1. rhombohedral Ca3RhO6 (space group R-3, No. 148), 600 K: r2SCAN meta-GGA phonon thermal conductivity along the a axis 3.8 W/m-K, κ_lat (b axis) 3.8 W/m-K, κ_lat (c axis) 3.3 W/m-K
2. trigonal CaMgZnF6 (space group P-31c, No. 163), 300 K: r2SCAN meta-GGA phonon thermal conductivity along the a axis 5.9 W/m-K, κ_lat (b axis) 5.9 W/m-K, κ_lat (c axis) 4.3 W/m-K
3. TbFeO3 (space group Pnma), at 300 K: r2SCAN+U phonon thermal conductivity along the a axis 5.6 W/m-K, κ_lat (b axis) 5.6 W/m-K, κ_lat (c axis) 6.0 W/m-K
4. tetragonal Ba3Sn2 (space group P43212, No. 96), 300 K: r2SCAN meta-GGA phonon thermal conductivity along the a axis 0.72 W/m-K, κ_lat (b axis) 0.72 W/m-K, κ_lat (c axis) 0.70 W/m-K
5. YIn(BO3)2 (space group R-3), at 600 K: r2SCAN meta-GGA phonon thermal conductivity along the a axis 5.4 W/m-K, κ_lat (b axis) 5.4 W/m-K, κ_lat (c axis) 4.6 W/m-K
6. rhombohedral sodium indate (space group R-3m, No. 166), 300 K: r2SCAN meta-GGA phonon thermal conductivity along the a axis 14 W/m-K, κ_lat (b axis) 14 W/m-K, κ_lat (c axis) 5.4 W/m-K
7. rhombohedral Y3Mg2VS8 (space group R-3m, No. 166), 300 K: r2SCAN meta-GGA phonon thermal conductivity 5.5 W/m-K, isotopically pure lattice thermal conductivity 5.5 W/m-K, κ_L at 100 nm grain size 3.0 W/m-K, thermal diffusivity α (lattice only) 3.4 mm²/s, volumetric heat capacity at constant volume 1.62 MJ/(m³ K), heat-capacity-weighted mean anharmonic linewidth relative to frequency (%) 2.0
8. orthorhombic ZnCoPdO4 (space group Imma, No. 74), 600 K: r2SCAN+U phonon thermal conductivity along the a axis 8.1 W/m-K, κ_lat (b axis) 12 W/m-K, κ_lat (c axis) 8.5 W/m-K
9. monoclinic Cu2InGaTe2Se2 (space group C2, No. 5), 300 K: r2SCAN+rVV10 phonon thermal conductivity 5.7 W/m-K, isotopically pure lattice thermal conductivity 5.8 W/m-K, κ_L at 100 nm grain size 2.7 W/m-K, thermal diffusivity α (lattice only) 3.7 mm²/s, volumetric heat capacity at constant volume 1.56 MJ/(m³ K), heat-capacity-weighted mean anharmonic linewidth relative to frequency (%) 2.1
10. orthorhombic Ba4CoNbO8 (space group Cmmm, No. 65), 300 K: r2SCAN+U phonon thermal conductivity along the a axis 4.5 W/m-K, κ_lat (b axis) 3.7 W/m-K, κ_lat (c axis) 4.5 W/m-K
11. YbMoO4Cl (space group P-1), at 300 K: r2SCAN meta-GGA phonon thermal conductivity along the a axis 2.6 W/m-K, κ_lat (b axis) 2.8 W/m-K, κ_lat (c axis) 2.4 W/m-K
12. Ba2ZrTe2S2 (space group I4/mmm), at 300 K: r2SCAN+rVV10 phonon thermal conductivity along the a axis 3.7 W/m-K, κ_lat (b axis) 3.7 W/m-K, κ_lat (c axis) 1.5 W/m-K
13. trigonal BaSr2Bi2 (space group P-3m1, No. 164), 600 K: r2SCAN+rVV10 phonon thermal conductivity along the a axis 0.70 W/m-K, κ_lat (b axis) 0.70 W/m-K, κ_lat (c axis) 0.86 W/m-K
14. monoclinic RuAsTe (space group P21/c, No. 14), 300 K: r2SCAN meta-GGA phonon thermal conductivity along the a axis 18 W/m-K, κ_lat (b axis) 19 W/m-K, κ_lat (c axis) 20 W/m-K
15. tetragonal Sr2TeF2 (space group I4/mmm, No. 139), 600 K: r2SCAN meta-GGA phonon thermal conductivity along the a axis 2.1 W/m-K, κ_lat (b axis) 2.1 W/m-K, κ_lat (c axis) 1.4 W/m-K
16. monoclinic InIrO4 (space group P2/c, No. 13), 300 K: r2SCAN meta-GGA phonon thermal conductivity along the a axis 11 W/m-K, κ_lat (b axis) 11 W/m-K, κ_lat (c axis) 18 W/m-K
17. monoclinic GaAl3N4 (space group Pm, No. 6), 600 K: r2SCAN meta-GGA phonon thermal conductivity 57 W/m-K, isotopically pure lattice thermal conductivity 57 W/m-K, κ_L at 100 nm grain size 26 W/m-K, thermal diffusivity α (lattice only) 17 mm²/s, volumetric heat capacity at constant volume 3.40 MJ/(m³ K), heat-capacity-weighted mean anharmonic linewidth relative to frequency (%) 0.62
18. tetragonal platinum monosulfide, 600 K: r2SCAN meta-GGA phonon thermal conductivity 33 W/m-K, isotopically pure lattice thermal conductivity 34 W/m-K, κ_L at 100 nm grain size 17 W/m-K, thermal diffusivity α (lattice only) 15 mm²/s, volumetric heat capacity at constant volume 2.14 MJ/(m³ K), heat-capacity-weighted mean anharmonic linewidth relative to frequency (%) 0.51
19. LaSb3O9 (space group Cmcm), at 300 K: r2SCAN meta-GGA phonon thermal conductivity 7.1 W/m-K, isotopically pure lattice thermal conductivity 7.1 W/m-K, κ_L at 100 nm grain size 4.7 W/m-K, thermal diffusivity α (lattice only) 3.1 mm²/s, volumetric heat capacity at constant volume 2.31 MJ/(m³ K), heat-capacity-weighted mean anharmonic linewidth relative to frequency (%) 1.3
20. trigonal RhSeF (space group P3m1, No. 156), 600 K: r2SCAN+rVV10 phonon thermal conductivity along the a axis 12 W/m-K, κ_lat (b axis) 12 W/m-K, κ_lat (c axis) 1.4 W/m-K
21. β-gallium(II) sulfide (space group P63/mmc, No. 194), 300 K: r2SCAN+rVV10 phonon thermal conductivity 28 W/m-K, isotopically pure lattice thermal conductivity 30 W/m-K, κ_L at 100 nm grain size 12 W/m-K, thermal diffusivity α (lattice only) 16 mm²/s, volumetric heat capacity at constant volume 1.72 MJ/(m³ K), heat-capacity-weighted mean anharmonic linewidth relative to frequency (%) 0.47; vs expt.: thermal conductivity = 10 W/(m K) (single crystal, in the basal plane, 295 K, steady-state heat flow)
22. orthorhombic LiVO2(TeO3) (space group P212121, No. 19), 300 K: r2SCAN meta-GGA phonon thermal conductivity along the a axis 1.5 W/m-K, κ_lat (b axis) 1.4 W/m-K, κ_lat (c axis) 1.4 W/m-K
23. CaYAsSe (space group R3m), at 300 K: r2SCAN+rVV10 phonon thermal conductivity 9.5 W/m-K, isotopically pure lattice thermal conductivity 9.9 W/m-K, κ_L at 100 nm grain size 6.6 W/m-K, thermal diffusivity α (lattice only) 6.1 mm²/s, volumetric heat capacity at constant volume 1.56 MJ/(m³ K), heat-capacity-weighted mean anharmonic linewidth relative to frequency (%) 0.60
24. type-I clathrate silicon, 600 K: r2SCAN meta-GGA phonon thermal conductivity 27 W/m-K, isotopically pure lattice thermal conductivity 27 W/m-K, κ_L at 100 nm grain size 7.6 W/m-K, thermal diffusivity α (lattice only) 16 mm²/s, volumetric heat capacity at constant volume 1.70 MJ/(m³ K), heat-capacity-weighted mean anharmonic linewidth relative to frequency (%) 0.70
25. rhombohedral RuSiP3O11 (space group R-3c, No. 167), 300 K: r2SCAN meta-GGA phonon thermal conductivity along the a axis 4.8 W/m-K, κ_lat (b axis) 4.8 W/m-K, κ_lat (c axis) 5.2 W/m-K
26. KMgSb (space group P4/nmm), at 300 K: r2SCAN+rVV10 phonon thermal conductivity 4.2 W/m-K, isotopically pure lattice thermal conductivity 4.3 W/m-K, κ_L at 100 nm grain size 2.9 W/m-K, thermal diffusivity α (lattice only) 3.3 mm²/s, volumetric heat capacity at constant volume 1.26 MJ/(m³ K), heat-capacity-weighted mean anharmonic linewidth relative to frequency (%) 1.3
27. inverse perovskite Sr3SbN, 300 K: r2SCAN+rVV10 phonon thermal conductivity 2.8 W/m-K, isotopically pure lattice thermal conductivity 2.8 W/m-K, κ_L at 100 nm grain size 2.4 W/m-K, thermal diffusivity α (lattice only) 1.9 mm²/s, volumetric heat capacity at constant volume 1.42 MJ/(m³ K), heat-capacity-weighted mean anharmonic linewidth relative to frequency (%) 3.4
28. double perovskite Ba2MgTeO6, 300 K: r2SCAN meta-GGA phonon thermal conductivity 7.7 W/m-K, isotopically pure lattice thermal conductivity 7.8 W/m-K, κ_L at 100 nm grain size 4.8 W/m-K, thermal diffusivity α (lattice only) 3.1 mm²/s, volumetric heat capacity at constant volume 2.46 MJ/(m³ K), heat-capacity-weighted mean anharmonic linewidth relative to frequency (%) 1.8
29. K5Pr4Si4O16F (space group I-4), at 300 K: r2SCAN meta-GGA phonon thermal conductivity along the a axis 2.0 W/m-K, κ_lat (b axis) 2.0 W/m-K, κ_lat (c axis) 2.5 W/m-K
30. rhombohedral HgGa4As4S (space group R3m, No. 160), 300 K: r2SCAN meta-GGA phonon thermal conductivity 6.1 W/m-K, isotopically pure lattice thermal conductivity 6.2 W/m-K, κ_L at 100 nm grain size 4.5 W/m-K, thermal diffusivity α (lattice only) 3.7 mm²/s, volumetric heat capacity at constant volume 1.66 MJ/(m³ K), heat-capacity-weighted mean anharmonic linewidth relative to frequency (%) 1.4
31. orthorhombic TlCuHfSe3 (space group Cmcm, No. 63), 300 K: r2SCAN meta-GGA phonon thermal conductivity along the a axis 1.4 W/m-K, κ_lat (b axis) 0.34 W/m-K, κ_lat (c axis) 1.0 W/m-K
32. trigonal Zn2PdF6 (space group P-31m, No. 162), 300 K: r2SCAN meta-GGA phonon thermal conductivity along the a axis 6.7 W/m-K, κ_lat (b axis) 6.7 W/m-K, κ_lat (c axis) 5.7 W/m-K